Calculated properties

- NbCoRuAl (space group F4̄3m): r²SCAN + SOC MAE density -0.36 MJ/m³, magneto-crystalline anisotropy energy E_MCA -0.12 meV per magnetic atom
- MgMnF₆ (space group R3̄), at a temperature of 300 K: r²SCAN+U lattice contribution to the thermal conductivity 8.5 W/(m K), monoisotopic lattice thermal conductivity 8.5 W/(m K), polycrystalline lattice thermal conductivity (100 nm grain size) 6.3 W/(m K), lattice component of thermal diffusivity 3.0 mm²/s, volumetric specific heat at constant volume 2.78 MJ/(m³ K), specific-heat-weighted anharmonic phonon linewidth in percent of frequency 2.0
- Ca₆AgZn₅ (space group Cmmm): r2SCAN meta-GGA Ca 3d partial density of states at the Fermi level per eV per Ca atom 0.64, Ag 4d partial density of states at the Fermi level per eV per Ag atom 0.034, Zn 3d partial density of states at the Fermi level per eV per Zn atom 0.005
- BiTaO4 (space group Pnna): r²SCANh atomic volume 14 Å^3/atom; vs observed: volume = 13.72 Å³/atom (diffraction)
- Pd₃Zn (space group Pmmn): r2SCAN meta-GGA average Bader charge of Pd -0.19 e, average Bader charge of Zn 0.56 e
- chalcopyrite AgGaTe₂(110) deposited on tetragonal CdZnTe₂(112) [zincblende (110)], fit 2: r²SCAN+rVV10 ideal work of separation 0.75 J/m^2, closest approach of atoms across the junction 2.62 Å, interface dipole 0.06 eV
- BaSr2Ag2Sn2 (space group R-3m): r2SCAN meta-GGA N(E_F) 0.11 per eV per atom
- InGaAl₈As₄P₆ (space group Pm), +1.5% (001) biaxial strain: TASK calculated bandgap energy 2.4 eV